Task: estimate the r²SCAN+rVV10 shifted to the HSE06 gap result for Cl₈H₂IrNa (C2/m).
Answer: refractive index at 589 nm (along a) 1.80, refractive index at 589 nm (along b) 1.91 and refractive index at 589 nm (along c) 2.48

Task: estimate the r²SCAN with HSE06 band edges result for Mg vacancy in Sr2MgMoO6 (I4/m) (in the growth that favours it most) (remark: further charges may be stable).
Answer: formation energy with Fermi level at valence band top (charge 0) 4.12 eV and formation energy with Fermi level at valence band top (charge -2) 6.03 eV

Task: estimate the r²SCAN and r²SCAN+rVV10 result for C12H12N10O10S2Zn (P-1).
Answer: static permittivity 4.0

Task: estimate the r²SCAN+rVV10 result for amorphous Bi₂O₃–ZrO₂–BaO (43.9 mol% Bi₂O₃, 44.6 mol% ZrO₂, 11.5 mol% BaO) (remark: a learned potential made the glass; the cells have voids).
Answer: Cahill-Pohl minimum thermal conductivity at 300 K 0.53 W/(m K), Cahill-Pohl minimum thermal conductivity at high temperature 0.55 W/(m K), longitudinal speed of sound 3.16 km/s and transverse speed of sound 1.74 km/s

Q: What does r2SCAN meta-GGA give for AgF₆K₂Pb (P2₁/c)?
A: The mean Bader charge (K) is 0.90 e, the mean Bader charge (Ag) is 1.00 e, the mean Bader charge (Pb) is 1.78 e and the mean Bader charge (F) is -0.76 e.

Task: estimate the r²SCAN+rVV10 result for PdSe2S4Br2 (P-1).
Answer: energy of formation -0.14 eV/atom

Q: What does r2SCAN meta-GGA give for ErBiGeO5 (Pbca)?
A: The hole mass (along b) is 3.7 m_e, the hole mass (along c) is 5.0 m_e and the hole mass (along a) is 5.3 m_e.

Task: estimate the r²SCAN+rVV10 result for S₂Se₃Y₆ (R-3m).
Answer: states at the Fermi level 0.45 per eV per atom

Q: What does r2SCAN meta-GGA give for Hf₂Ni₂Si₃ (Cmcm)?
A: The volume is 14.3 Å³/atom.

Task: estimate the HSE12s+SOC result for the (110) surface plane of GaGePt (F-43m) (6.3 Å thin film).
Answer: computed band gap 0.00 eV

Q: What does r2SCAN meta-GGA give for InGaP₂ (001) contacted by AuCu₃?
A: The interface energy is 0.79 J/m².

Task: estimate the r²SCAN+rVV10 result for Cl₆Pb₂Pd (P2₁/c).
Answer: electrons per atom (filled shells, Pb 6s) 2.0, band centre from the valence band top (filled shells, Pb 6s) -6.56 eV, electrons per atom (filled shells, Pb 6p) 1.2, electrons per atom (filled shells, Pd 4d) 8.8, band centre from the valence band top (filled shells, Pd 4d) -1.89 eV and electrons per atom (filled shells, Cl 3p) 5.4

Q: What does r²SCAN+SOC give for C₂₆H₃₀O₁₉ (C2)?
A: The valence spin splitting is 0.00 meV and the conduction spin splitting is 0.00 meV.

Task: estimate the r2SCAN meta-GGA result for Ga₂Pd₂Sm (I4/mmm).
Answer: plasma energy (a) 5.4 eV and plasma energy (c) 5.6 eV

Task: estimate the r²SCAN+U result for the (010) surface plane of thortveitite-type Mn₂O₇P₂ (outermost layer Mn, subsurface 2 O).
Answer: moment within spheres of topmost atoms (Mn) 4.10 μB

Q: What does r2SCAN meta-GGA give for CaCoPZn (P4/nmm)?
A: The quadrupole coupling size (Co) is 9.02 MHz, the highest NQR line (Co) is 1.93 MHz, the field gradient Vzz (Zn) is 2.50 ×10²¹ V/m², the field gradient's asymmetry (Zn) is 0.00, the quadrupole coupling size (Zn) is 7.38 MHz and the highest NQR line (Zn) is 2.22 MHz.

Q: What does r²SCAN+U shifted to the HSE06 gap give for Mo₂O₁₃P₃ (C2/c)?
A: The refractive index at 589 nm (perpendicular to the bc plane) is 1.60, the refractive index at 589 nm (along b) is 1.86 and the refractive index at 589 nm (along c) is 2.03.

Q: What does r2SCAN meta-GGA give for SrMgGe (P4/nmm) (at 600 K)?
A: The median free path (heat carriers) is 9.1 nm, the median speed (heat carriers) is 2.3 km/s and the median lifetime (heat carriers) is 4.0 ps.

Task: estimate the r2SCAN meta-GGA result for AgInS₄Si (I-4).
Answer: refractive indices for light polarised (across c) 2.331 and refractive indices for light polarised (along c) 2.319

Task: estimate the DSH result for Xe (Im-3m) (shear strain of +3.6% between the [001] and [110] directions).
Answer: computed band gap 10.25 eV
In the lab, unstrained Xe (Fm-3m) shows a band gap of 9.33 eV (limit of the j=3/2 exciton series).

Q: What does r2SCAN meta-GGA give for IrRhSnTi (I-4m2) (remark: doubtful: differences from other cells or methods may come from unequal k-meshes, smearings or other settings; without LO-TO splitting)?
A: The top optical phonon is 258 cm-1.

Q: What does rMS-RPBEl give for Al₃Te₄ (C2/m)?
A: The computed band gap is 0.00 eV.

Task: estimate the HSE06+SOC result for holes in BaCaGeS₄ (P2₁/m).
Answer: Seebeck coefficient at 300 K (doping 1e+18 per cm³) 555 μV/K, Seebeck coefficient at 300 K (doping 1e+19 per cm³) 359 μV/K, Seebeck coefficient at 300 K (doping 1e+20 per cm³) 182 μV/K and Seebeck coefficient at 300 K (doping 1e+21 per cm³) 42 μV/K

Task: estimate the DFT-LDA result for In₃LiP₂Te₂ (P-4m2).
Answer: elastic constant C13 33.64 GPa, elastic constant C33 56.76 GPa, elastic constant C44 13.24 GPa, Poisson's ratio (Hill average) 0.337, longitudinal speed of sound in a polycrystal 3.655 km/s and transverse speed of sound in a polycrystal 1.813 km/s

Task: estimate the r2SCAN meta-GGA result for BaF₆Sn (Fm-3m).
Answer: shear modulus 14.6 GPa, Young's modulus 39.3 GPa, Poisson ratio 0.35, density 3.24 g/cm³, hydrostatic bulk modulus 43.3 GPa and universal anisotropy index 13

Task: estimate the r2SCAN meta-GGA result for GeMnNb (P-62m).
Answer: mean on site force constant (Nb) 168 N/m, mean on site force constant (Mn) 152 N/m and mean on site force constant (Ge) 203 N/m

Task: estimate the r2SCAN meta-GGA result for CuMg₁₄O₁₆Zn (Pmmm).
Answer: distance to the next valence band of its spin 0.56 eV

Q: What does r2SCAN meta-GGA give for IrRu₂Sc₃ (P-3m1)?
A: The reflectance (450 nm) is 39 %, the reflectance (550 nm) is 44 %, the reflectance (633 nm) is 40 % and the reflectance (650 nm) is 39 %.

Q: What does r2SCAN meta-GGA give for Ir₄PbS₈ (C2)?
A: The energy above hull is 0.0 meV/atom, the cohesive energy is 4.79 eV/atom, the density is 8.67 g/cm³ and the formation energy with spin-orbit coupling is -0.548 eV/atom.

Q: What does r2SCAN meta-GGA give for ordered Hf₀.₅Ti₀.₅AsTe (Imm2)?
A: The electrons per atom (filled shells, Hf 5d) is 3.1, the band centre from the Fermi level (filled shells, Hf 5d) is -2.91 eV, the electrons per atom (filled shells, Ti 3d) is 2.9, the band centre from the Fermi level (filled shells, Ti 3d) is -1.94 eV, the electrons per atom (filled shells, As 4s) is 1.7 and the band centre from the Fermi level (filled shells, As 4s) is -11.00 eV.

Task: estimate the r2SCAN meta-GGA result for BiFe₂GdO₆ (P2₁/m).
Answer: bulk modulus 186 GPa

Task: estimate the r2SCAN meta-GGA result for O₆Si₂Zr (C2/c) (temp. 600 K).
Answer: lattice thermal conductivity (a) 3.8 W/(m K), lattice thermal conductivity (b) 3.9 W/(m K) and lattice thermal conductivity (c) 6.0 W/(m K)